Crystal & Space group & Case & experimental value & Method & Volume [Å³/atom] \\
\hline
Sc$_{2}$MnAuC & #123 & - & - & r²SCAN & 16.0 \\
La$_{7}$In$_{3}$N$_{2}$ & #65 & - & - & r²SCAN & 27.6 \\
MgHg4Te5 & R3m & - & - & r²SCAN+D4 & 34.7 \\
LiPtF6 & P-31c & - & - & r²SCAN & 11.9 \\
Ag$_{2}$CdGeS$_{4}$ & #121 & - & - & AM05 & 22.6 \\
Ti$_{3}$GaC & #47 & - & - & r²SCAN & 14.4 \\
(As$_{4}$S$_{5}$)(S$_{8}$)$_{3}$ & #1 & - & - & r²SCAN+rVV10 & 27.5 \\
SbSe$_{2}$ & #12 & (001) in-plane biaxial strain of -2% & - & r²SCAN+D3(BJ) & 27.0 \\
defect chalcopyrite cadmium selenogallate & - & - & volume 25.28 Å³/atom (diffraction) & r²SCAN+rVV10 & 25.6 \\
BaSb$_{5}$O$_{8}$ & #83 & - & - & PET-MAD-S 1.6 (machine-learned potential) & 16.9 \\
Zn$_{3}$Si$_{4}$O$_{10}$(OH)$_{2}$ & #2 & - & - & r²SCAN+rVV10 & 10.7 \\
YAuSn & #186 & - & volume 22.87 Å³/atom (diffraction) & r²SCAN & 23.5 \\
V3N2 & C2/m & - & - & r²SCAN & 9.8 \\
Ga2Al8P4Sb5As & C2 & - & - & GGA-PBEsol & 24.8 \\
Ag$_{2}$CdTiS$_{2}$Te$_{2}$ & #42 & - & - & PET-OMat-S (machine-learned potential) & 28.0 \\
Tl$_{2}$NiCo$_{3}$F$_{12}$ & #12 & - & - & r²SCAN+U & 15.1 \\
KTlSn & #12 & - & - & r²SCAN & 33.2 \\
Ta$_{2}$ON$_{2}$ & #157 & - & - & r²SCAN & 11.4 \\
Mg$_{2}$TaN$_{3}$ & #12 & - & - & r²SCAN & 10.4 \\
chalcopyrite silver thioaluminate & #122 & - & volume 20.80 Å³/atom (diffraction) & r²SCAN & 21.2 \\
Ga$_{4}$BP$_{5}$ & #119 & - & - & PET-MAD-S 1.6 (machine-learned potential) & 18.3 \\
Co$_{2}$PtNiSi$_{2}$ & #115 & - & - & OFR2 & 12.7 \\
AgAl$_{3}$As$_{2}$Te$_{2}$ & #115 & - & - & r²SCAN & 26.6 \\
hydroxylborite (Mg$_{3}$(BO$_{3}$)(OH)$_{3}$) & - & - & volume 8.27 Å³/atom (diffraction) & r²SCAN & 8.5 \\